Experimentally, MgAgSb (I-4c2) has a longitudinal speed of sound of 3.36 km/s and a transverse speed of sound of 1.715 km/s. Within GGA-PBEsol, half-Heusler magnesium silver antimonide is found to have a max. Γ phonon freq. (computed cell) of 196.9 1/cm, a ν$_{VRH}$ of 0.368, a longitudinal acoustic velocity (polycrystalline average) of 3.876 km/s, a S-wave velocity of the polycrystalline material of 1.774 km/s and a Debye characteristic temperature from elastic data of 210.6 K. LuAlO3 (space group R-3c) was studied in GGA-PBE, where its max. Γ phonon freq. (computed cell) equals 746.5 1/cm. tetragonal ordered Sn$_{0.75}$Si$_{0.25}$ (space group P$\bar{4}$m2, no. 115) was studied in GGA-PBE, where its max. Γ phonon freq. (computed cell) equals 304.5 1/cm and its ΔE$_{mix}$ vs. Fd$\bar{3}$m Si and Fd$\bar{3}$m Sn equals 107.3 meV per atom. rock-salt lead selenide (space group Fm$\bar{3}$m, no. 225) was studied in GGA-PBEsol (remark: doubtful), where its max. Γ phonon freq. (computed cell) equals 91.70 1/cm. Ta3MoWC5 (space group Imm2) was studied in PET-MAD-S 1.6 (machine-learned potential), where its max. Γ phonon freq. (computed cell) equals 626.3 1/cm. Within PET-OMAD-S (machine-learned potential), cubic Nb$_{3}$In (space group Fm$\bar{3}$m, no. 225) is found to have a max. Γ phonon freq. (computed cell) of 212.6 1/cm and a ΔE$_{mix}$ vs. Im$\bar{3}$m Nb and Im$\bar{3}$m In of 74.81 meV per atom. CaAlBSnO6 (space group R3) was studied in GGA-PBEsol, where its max. Γ phonon freq. (computed cell) equals 1084 1/cm.